CdMgSSe(010) slab in Pm, slab thickness = 14.6 Å by HSE12 => surface electron affinity χ 3.61 eV
Rh$_3$Er$_2$Si(0001) slab in R$\bar{3}$m, outermost layer half a layer of Si, subsurface Er by r²SCAN => isotropic surface stress f (tensile positive) 3.2 N/m
Y2GaSn2 in Immm by MS0 (remark: doubtful: it includes the strain energy of another functional's geometry) => ΔE$_f$ -0.71 eV/atom
GaFeNb in P$\bar{6}$2m by r²SCAN (remark: metallic, and in good metals electrons carry most of the heat) => Pugh's ratio B/G 1.79, v$_l$ 5.54 km/s, shear sound velocity 3.14 km/s, average speed of sound 3.49 km/s, Debye temperature 426 K, theoretical minimum κ$_L$ 1.1 W m⁻¹ K⁻¹
Ni$_4$Sr$_2$SbAs$_3$ in P$\bar{4}$m2 by HSE => computed VBM–CBM gap 0.00 eV
KNaUBr6 in P-31c by HSE => computed VBM–CBM gap 3.16 eV
LiCdSb in F-43m by r²SCAN+rVV10 => average vibrational frequency of the lithium atoms 246 cm-1, average vibrational frequency of the cadmium atoms 90 cm-1, average vibrational frequency of the antimony atoms 110 cm-1
PbMnBr4 in P2/m by r²SCAN+D3(BJ) (remark: doubtful) => harmonic mean of the directional hole effective masses 1.495 m₀
C$_{20}$H$_{28}$MgNa$_2$O$_{26}$ in C2/m by r²SCAN+rVV10 => C11 20.2 GPa, C12 9.6 GPa, C13 13.5 GPa, C22 99.8 GPa, C23 22.3 GPa, C33 42.4 GPa
Rh$_{0.367}$Al$_{0.633}$P in F$\bar{4}$3m, random mixed crystal by r²SCAN => E$_{mix}$ 163.1 meV/atom, regular solution parameter Ω 1.405 eV per shared site, calculated density 3.67 g/cm3, V/V$_{Vegard}$ − 1 -0.2 %
Sc$_6$SeS$_5$ in C2/m by r²SCAN+rVV10 => ΔE$_f$ -2.10 eV/atom
Rh$_4$MgY$_3$ in R$\bar{3}$m by r²SCAN => room-temperature resistivity 6.0 μΩ·cm
NbCu in Cmcm by r²SCAN => width of the hyperbolic frequency range 0.00 eV, average interband ε₂ between 800 and 2500 nm 52
SnNb$_4$Ti in Cmmm by r²SCAN => C11 215 GPa, C12 126 GPa, C13 131 GPa, C22 248 GPa, C23 107 GPa, C33 217 GPa
antimonene/In2Se3-tet vdW heterojunction by r²SCAN+rVV10 with HSE06 band edges (remark: this method failed a lab check: barrier for holes) => hole barrier from In$_2$Se$_3$-tet into antimonene -0.553 eV
Ca5Si2N6 in C2/m, (11-2) surface, ending in Ca over Ca2N2, from the bulk band edges by HSE => surface electron affinity χ -0.50 eV
BaInF5 in #14 by r²SCAN => energy above the convex hull 21 meV/atom, E$_{coh}$ 4.69 eV/atom, calculated density 5.07 g/cm3
PdCo$_4$Pt$_2$ in R3m by r²SCAN => magnetic moment per atom 1.21 μB/atom
Nb$_3$Si$_5$C$_8$ in P3m1, uniaxial strain ε = +2.4% along [1$\bar{1}$00] by SevenNet-0 (machine-learned potential) => mean atomic volume 11.8 Å3/atom
Cu$_4$AgF$_7$ in Imm2 by r²SCAN+U => Ag 4d orbital occupancy per atom 9.9, barycentre of the filled part of the Ag 4d band referenced to the valence band edge E$_v$ -2.49 eV, Cu 3d orbital occupancy per atom 9.4, barycentre of the filled part of the Cu 3d band referenced to the valence band edge E$_v$ -3.18 eV, F 2p orbital occupancy per atom 5.7, barycentre of the filled part of the F 2p band referenced to the valence band edge E$_v$ -4.99 eV
In$_4$Ni$_2$La$_3$ in C2/m by r²SCAN => ⟨q$_{Bader}$⟩(La) 1.38 e, ⟨q$_{Bader}$⟩(Ni) -0.84 e, ⟨q$_{Bader}$⟩(In) -0.62 e
MoSi in P4/nmm by r²SCAN-L => N(E) within ~0.2 eV of E$_F$ 0.367 states/eV per atom
InCl$_2$Br in C2/m by PET-OMat-S+D3(BJ) (machine-learned potential) => lowest zone-center optical phonon frequency (negative if imaginary) 53.31 cm-1
AgLuSSe in R$\bar{3}$m, +3% biaxial strain parallel to (11$\bar{2}$0) by HSE => computed E$_g$ (direct) 2.187 eV
Zn$_2$Ca$_2$As$_3$ in C2/m, 300 K by r²SCAN => lattice thermal conductivity κ$_L$ 2.2 W m⁻¹ K⁻¹, κ$_{lat}$ without phonon-isotope scattering 2.3 W m⁻¹ K⁻¹, polycrystalline lattice thermal conductivity (100 nm grain size) 1.7 W m⁻¹ K⁻¹, lattice thermal diffusivity α$_L$ 1.2 mm²/s, volumetric heat capacity at constant volume 1.82 MJ/(m³ K), specific-heat-weighted anharmonic phonon linewidth in percent of frequency 2.1
SrCrAmO4 in I4mm by r²SCAN+U => magnetic moment per atom 0.00 μB/atom
GdHSe in P$\bar{6}$m2 by r²SCAN => barycentre of the filled part of the Se 4p band referenced to the valence band edge E$_v$ -2.23 eV
IBrCl2 in P-1 by r²SCAN+rVV10 => energy above the convex hull 1 meV/atom, E$_{coh}$ 1.64 eV/atom, calculated density 3.70 g/cm3, energy of formation including the spin-orbit interaction -0.253 eV/atom
C$_6$H$_4$N$_2$O$_4$ in P2$_1$/c by HSE06+D3 => b 5.421 Å, calculated density 1.681 g/cm3, mean NN distance 1.171 Å, shortest center-to-vertex distance in the O coordination polyhedron 1.221 Å, distance from O to its farthest first-shell neighbor 1.224 Å; vs expt.: b = 5.461 Å (single crystal, single-crystal diffraction, on the paper's own axes)
Al$_4$GaIr$_3$La$_2$ in P$\bar{4}$m2 by r²SCAN => density of states at the Fermi level 0.68 per eV per atom
monoclinic Y2O3 in C2/m, at 300 K by r²SCAN => lattice thermal conductivity κ$_L$ 4.6 W m⁻¹ K⁻¹, κ$_{lat}$ without phonon-isotope scattering 4.6 W m⁻¹ K⁻¹, polycrystalline lattice thermal conductivity (100 nm grain size) 3.3 W m⁻¹ K⁻¹, lattice thermal diffusivity α$_L$ 1.9 mm²/s, volumetric heat capacity at constant volume 2.44 MJ/(m³ K), specific-heat-weighted anharmonic phonon linewidth in percent of frequency 3.6; vs expt.: Y2O3 (Ia-3): thermal conductivity = 12.8 W/(m K) (295 K)
Rb$_5$Fr$_3$H$_8$ in R$\bar{3}$m by r²SCAN+rVV10 => energy above the convex hull 11 meV/atom, calculated density 3.98 g/cm3, energy of formation including the spin-orbit interaction -0.251 eV/atom